Calculated properties

formula  symmetry  case  functional  result  observed
tetragonal AlFe2O4  I-4m2, no. 119  -  r2SCAN+U  electron effective mass 1.90 m_e  -
orthorhombic germanium(II) sulfide  Pnma, no. 62  -  r2SCAN+rVV10  lattice constant a 10.59 Å; lattice constant b 3.602 Å; lattice constant c 4.418 Å; density 4.128 g/cm³; mean distance to the nearest neighbour 2.422 Å; shortest distance from S to its first shell of neighbours 2.422 Å  a = 10.494, b = 3.642, c = 4.305 Å (orthorhombic layered, single crystal, 300 K, single-crystal XRD, on the paper's own axes), density 4.24 g/cm³ (orthorhombic)
CsTl2CaCl5  Immm  -  r2SCAN+rVV10  formation energy -2.0 eV/atom  -
triclinic barium zinc diphosphate (010)  P-1, no. 2  O-terminated, with O and O beneath  DFT-r2SCAN  tensile surface stress averaged over directions 0.9 N/m  -